r2SCAN+D4 predicts that NaBeP (#129) (remark: doubtful: it includes the strain energy of another functional's geometry) has an energy of formation of -0.56 eV/atom.

PBEsol predicts that YSc$_{2}$N$_{3}$ (#63) has a lowest optical phonon at the zone centre (negative if imaginary) of 12.66 cm⁻¹.

r2SCAN+rVV10 predicts that the (001) surface of InAsS3 (Pnma) (ending in S over As, from the bulk band edges) has a surface ionization energy of 6.30 eV.

r2SCAN gives Mn$_{2}$Ga$_{5}$ (#127) an energy of formation of -0.15 eV/atom.

HSE06 gives the zirconium-vacancy pair ($\mathrm{Zr_{In}}$–$\mathrm{V_{In}}$) in bixbyite In$_{2}$O$_{3}$ (#206) (remark: the host may rearrange around Zr_In–v_In(+1)) a binding energy (positive if they attract) (Zr_In(+1) + v_In(0) → Zr_In–v_In(+1)) of 0.53 eV.

r2SCAN predicts that Na$_{2}$BrCl (#166) has a hole mass (in the ab plane) of 1.7 m_e.

r2SCAN+rVV10 predicts that K$_{2}$PbNp$_{3}$S$_{8}$ (#160) has a field gradient Vzz (Pb) of -0.30 ×10²¹ V/m² and a field gradient's asymmetry (Pb) of 0.41.

r2SCAN gives Zr3NiIrAuAl3 (P-6) a field gradient Vzz (Zr) of 4.70 ×10²¹ V/m², a field gradient's asymmetry (Zr) of 0.09, a quadrupole coupling size (Zr) of 20.0 MHz, a highest NQR line (Zr) of 5.99 MHz, a field gradient Vzz (Ni) of 2.58 ×10²¹ V/m² and a field gradient's asymmetry (Ni) of 0.00.

rVV10 predicts that 1T-TiS2 (P-3m1) has a volume of 19.5 Å³/atom. In the lab, it shows a volume of 19.14 Å³/atom (diffraction).

r2SCAN gives B5N2As3 (Imm2) a volume of 10.2 Å³/atom.

r2SCANh predicts that CdGaSbS (#29) has a calculated band gap of 1.46 eV.

r2SCAN+U predicts that the (001) face of AgFeV$_{2}$O$_{7}$ (#2) (O termination above Ag, from the bulk band edges) has a surface ionization energy of 6.97 eV.

HSE06 predicts that SiC (#136) has an energy of formation of -0.19 eV/atom. When SiC (3C, F-43m) is measured, the formation enthalpy is -62.7 kJ/mol (298 K).

G0W0@r2SCAN predicts that antifluorite Na$_{2}$S has a calculated least direct gap by G0W0 with spin-orbit coupling of 4.77 eV and a calculated excess of the least direct gap over the band gap by G0W0 with spin-orbit coupling of 0.00 eV.

r2SCAN gives SrTmNpO6 (P-31c) a hole mass (in the ab plane) of 6.4 m_e and a hole mass (along c) of 3.4 m_e.

r2SCAN predicts that Zr$_{2}$VFe$_{5}$B$_{2}$ (#127) has a plasma frequency of 2.54 eV, a rms Fermi velocity of 1.97 ×10⁵ m/s, a resistivity times mean free path of 17.7 ×10⁻¹⁶ Ω m², a lowest plasma frequency of 1.60 eV, a highest plasma frequency of 3.78 eV and a resistivity times mean free path along best axis of 9.25 ×10⁻¹⁶ Ω m².

r2SCAN+rVV10 predicts that Im-3m Ta(110) on F-43m ZnSe(110) has a shortest distance across of 2.62 Å and an interface dipole of 0.793 eV.

r2SCAN predicts that Na$_{2}$ScTiS$_{4}$ (#10) has a mean distance from the S site to its 6 nearest neighbours of 2.690 Å.

r2SCAN+rVV10 with HSE06 band edges predicts that an interstitial lithium atom ($\mathrm{Li_{i}}$) in NaCl-type SrTe (defect formation energy minimized over growth conditions) has a formation energy with Fermi level at valence band top (charge +1) of -1.59 eV and a formation energy with Fermi level at valence band top (charge 0) of 0.81 eV.

r2SCAN gives an interstitial helium atom ($\mathrm{He_{i}}$) in Y$_{3}$Pt$_{2}$Ge$_{3}$ (#63) (remark: in a cell of 32 atoms) a binding energy of one added He atom of -1.45 eV and a volume that one added He atom takes up of 3.3 Å³.

HSE06 predicts that KAlF$_{2}$Cl$_{2}$ (#123) has a calculated band gap of 6.72 eV.

PBEsol predicts that titanium on the tantalum site ($\mathrm{Ti_{Ta}}$) (site 1 of 2) in Ta$_{4}$Cr$_{3}$C$_{7}$ (#146) (sublattice concentration 1/8) (remark: doubtful: two programs disagree under PBEsol) has a density of states within about 0.4 eV of the Fermi level of 0.464 states/eV per atom and a net spin moment of the cell of 3.454 μB.

r2SCAN+rVV10 with HSE06 band edges gives SnSe$_{2}$(0001) (P$\bar{3}$m1) grown on La$_{2}$SiO$_{5}$(010) (P2$_{1}$/c) a valence offset (film less substrate) of 0.57 eV and a conduction offset (film less substrate) of -4.40 eV.

r2SCAN predicts that the (10-1) surface of Y6AuS5 (C2/m) (ending in Y6AuS5 over Y6AuS5) has a work function of 2.68 eV.